When CdF₆HgNa [Pc] is calculated with DFT (r2SCAN), the ΔE_f is -2.05 eV/atom.
We ran DFT (r2SCAN) on Cu₃S₄Sb [P4̄3m] and found that its ΔE_f is -0.31 eV/atom. In the lab, Cu3S4Sb (I-42m) shows a formation enthalpy of -248 kJ/mol (powder, 298 K, EMF).
We ran DFT (r2SCAN) on IrMgRuSb [F4̄3m] and found that its ΔE_f is -0.26 eV/atom.
When CMoNTa [Pmm2] is calculated with DFT-PBEsol, the ΔE_f is -0.76 eV/atom.
When Mo₃Ta₄ [P6/mmm] is calculated with PET-MAD-S 1.6 (machine-learned potential), the ΔE_f is -0.05 eV/atom.
When BiLa₃O₆ [Cmcm] is calculated with DFT (r2SCAN), the ΔE_f is -3.10 eV/atom.
When Bi₂Cs₄Hg₂Zn [C2/m] is calculated with r2SCAN+rVV10, the ΔE_f is -0.38 eV/atom.
When Al₂Cu₂InSc₂Sn [Cmmm] is calculated with DFT-PBEsol, the ΔE_f is -0.35 eV/atom.